When YPO4 (zircon, I41/amd) is measured, the bulk modulus is 132 GPa (ultrasound). r2SCAN gives monazite-type yttrium phosphate a band gap pressure coefficient of 28.8 meV/GPa, a calculated V(dE_g/dV) of -3.91 eV, a calculated derivative of the smallest direct gap with respect to ln V of -4.29 eV and a B of 136 GPa.
r²SCAN+rVV10 gives BeBa2As2 (Ibam, #72) a band gap pressure coefficient of -73.4 meV/GPa, a calculated V(dE_g/dV) of 3.10 eV, a calculated derivative of the smallest direct gap with respect to ln V of 2.79 eV and a B of 42.2 GPa.
r2SCAN gives MnCaSe2 (R-3m, #166) a band gap pressure coefficient of -56.2 meV/GPa, a calculated V(dE_g/dV) of 3.41 eV, a calculated derivative of the smallest direct gap with respect to ln V of 3.23 eV, a relative change in magnetic moment per unit volumetric strain, (dM/M)/(dV/V) of 0.12 and a B of 60.6 GPa.
r2SCAN gives Ni3GeS4 (C2) a band gap pressure coefficient of -36.1 meV/GPa, a calculated V(dE_g/dV) of 2.98 eV, a calculated derivative of the smallest direct gap with respect to ln V of 1.73 eV, a relative change in magnetic moment per unit volumetric strain, (dM/M)/(dV/V) of 1.07 and a B of 82.6 GPa.
r²SCAN+U gives FeMg2O4 (Cmmm, #65) a band gap pressure coefficient of 10.7 meV/GPa, a calculated V(dE_g/dV) of -1.42 eV, a calculated derivative of the smallest direct gap with respect to ln V of -1.37 eV, a relative change in magnetic moment per unit volumetric strain, (dM/M)/(dV/V) of 0.43 and a B of 133 GPa.
r²SCAN+rVV10 gives AgKS (Pnma, #62) a band gap pressure coefficient of 91.3 meV/GPa, a calculated V(dE_g/dV) of -1.35 eV, a calculated derivative of the smallest direct gap with respect to ln V of -1.91 eV and a B of 14.8 GPa.
r²SCAN+U gives Ce2W3O12 (C2/c) a band gap pressure coefficient of -71.5 meV/GPa, a calculated V(dE_g/dV) of 4.67 eV, a calculated derivative of the smallest direct gap with respect to ln V of 4.64 eV, a relative change in magnetic moment per unit volumetric strain, (dM/M)/(dV/V) of 0.00 and a B of 65.2 GPa.
r2SCAN predicts that Cu2La2SrO6 (I4/mmm, #139) has a band gap pressure coefficient of 0.6 meV/GPa, a calculated V(dE_g/dV) of -0.09 eV, a calculated derivative of the smallest direct gap with respect to ln V of -1.18 eV, a relative change in magnetic moment per unit volumetric strain, (dM/M)/(dV/V) of 0.34 and a B of 141 GPa.
r2SCAN predicts that melilite-type Be2Y2SiO7 has a band gap pressure coefficient of 25.0 meV/GPa, a calculated V(dE_g/dV) of -4.30 eV, a calculated derivative of the smallest direct gap with respect to ln V of -3.99 eV and a B of 172 GPa.
r²SCAN+U gives NiCuCaF6 (P4_2nm, #102) a band gap pressure coefficient of -1.0 meV/GPa, a calculated V(dE_g/dV) of 0.11 eV, a calculated derivative of the smallest direct gap with respect to ln V of 0.03 eV, a relative change in magnetic moment per unit volumetric strain, (dM/M)/(dV/V) of 0.05 and a B of 104 GPa.
r2SCAN gives ZrCu2Ca2S5 (C2/m, #12) a band gap pressure coefficient of -40.0 meV/GPa, a calculated V(dE_g/dV) of 2.41 eV, a calculated derivative of the smallest direct gap with respect to ln V of 1.46 eV and a B of 60.4 GPa.
r²SCAN+U predicts that MoGdO4 (I4_1/amd, #141) has a band gap pressure coefficient of -3.9 meV/GPa, a calculated V(dE_g/dV) of 0.51 eV, a calculated derivative of the smallest direct gap with respect to ln V of 0.21 eV, a relative change in magnetic moment per unit volumetric strain, (dM/M)/(dV/V) of 0.03 and a B of 130 GPa.
r²SCAN+rVV10 predicts that SrBaAs2 (P-62m, #189) has a band gap pressure coefficient of 8.7 meV/GPa, a calculated V(dE_g/dV) of -0.36 eV, a calculated derivative of the smallest direct gap with respect to ln V of 0.47 eV and a B of 41.3 GPa.
r²SCAN+U gives V2MnTeO7 (P-1, #2) a band gap pressure coefficient of -0.3 meV/GPa, a calculated V(dE_g/dV) of 0.02 eV, a calculated derivative of the smallest direct gap with respect to ln V of -0.18 eV, a relative change in magnetic moment per unit volumetric strain, (dM/M)/(dV/V) of 0.04 and a B of 62.1 GPa.
r²SCAN+rVV10 predicts that Au2SrS2 (I4_1/amd, #141) has a band gap pressure coefficient of -90.4 meV/GPa, a calculated V(dE_g/dV) of 3.93 eV, a calculated derivative of the smallest direct gap with respect to ln V of 4.71 eV and a B of 43.4 GPa.